{"compound": "NbMn3Ru5", "space_group": "R3", "method": "DFT-r2SCAN", "ΔHf [eV atom⁻¹]": -0.03}
{"compound": "Ba2Cu4Sn3Bi", "space_group": "P-4m2", "method": "DFT (LDA)", "density of electronic states g(E) within roughly 0.2 eV on either side of the Fermi level [states/eV per atom]": 0.459}
{"compound": "LaCu2Zn3", "space_group": "P6/mmm", "method": "DFT-r2SCAN", "single-crystal elastic constant C11 [GPa]": 142, "single-crystal elastic constant C12 [GPa]": 64.2, "single-crystal elastic constant C13 [GPa]": 66.9, "single-crystal elastic constant C33 [GPa]": 160, "single-crystal elastic constant C44 [GPa]": 50.1}
{"compound": "4H-SiC", "space_group": "P6_3mc", "system": "hydrogen at an interstitial site", "method": "DFT-r2SCAN", "metastable (+/0) donor level above the valence band [eV]": 1.88, "metastable (0/−) acceptor level above the valence band [eV]": 0.81}
{"compound": "Y4RhGa12", "space_group": "Im-3m", "method": "DFT-r2SCAN", "shear modulus [GPa]": 58.3, "E-modulus [GPa]": 144, "lateral contraction ratio ν": 0.23, "ρ_calc [g cm⁻³]": 6.86, "modulus of hydrostatic compression [GPa]": 89.0, "universal anisotropic index": 0.00}
{"compound": "Y2Zn2Al", "space_group": "P4/mbm", "method": "DFT-r2SCAN", "single-crystal elastic constant C11 [GPa]": 114, "single-crystal elastic constant C12 [GPa]": 23.5, "single-crystal elastic constant C13 [GPa]": 60.0, "single-crystal elastic constant C33 [GPa]": 106, "single-crystal elastic constant C44 [GPa]": 53.2, "single-crystal elastic constant C66 [GPa]": 37.5}
{"compound": "VPd4Pt", "space_group": "P2/m", "method": "DFT-r2SCAN", "Fermi-level density of states g(EF) in the presence of SOC [per eV per atom]": 0.85}
{"compound": "Mn3Co4Ge", "space_group": "I4/mmm", "system": "+1.6% (100) biaxial strain", "method": "PET-OMat-S (machine-learned potential)", "frequency of the lowest Γ-point optical mode (negative values denote imaginary frequencies) [cm⁻¹]": 152.3}
{"compound": "K2MgH4Cr2O10", "space_group": "P-1", "method": "DFT-r2SCAN", "calculated widest band gap in the vicinity of the Fermi level [eV]": 3.012, "calculated E_gap (HOMO-LUMO) [eV]": 3.012}
{"compound": "Ba2Sr6Mg", "space_group": "P-6m2", "method": "DFT-r2SCAN", "plasma frequency ωp [eV]": 1.47, "rms Fermi velocity ⟨v_F²⟩^(1/2) [×10⁵ m/s]": 2.84, "ρλ [×10⁻¹⁶ Ω m²]": 77.8, "minimum unscreened plasma frequency [eV]": 0.23, "ħω_p (max) [eV]": 1.79, "best-axis ρλ [×10⁻¹⁶ Ω m²]": 52.9}
{"compound": "Zn2TeSe", "space_group": "P3m1", "method": "r2SCAN+rVV10", "in-plane (ab) electron effective mass [mₑ]": 0.15, "electron effective mass along the c axis [mₑ]": 0.14}
{"compound": "tetragonal perovskite KNbO3", "system": "uniaxial strain ε = -3% along [001]", "method": "rSCAN", "V/N [Å3/atom]": 12.7, "experiment": "unstrained KNbO3 (P4mm): volume 12.98 Å³/atom (diffraction)"}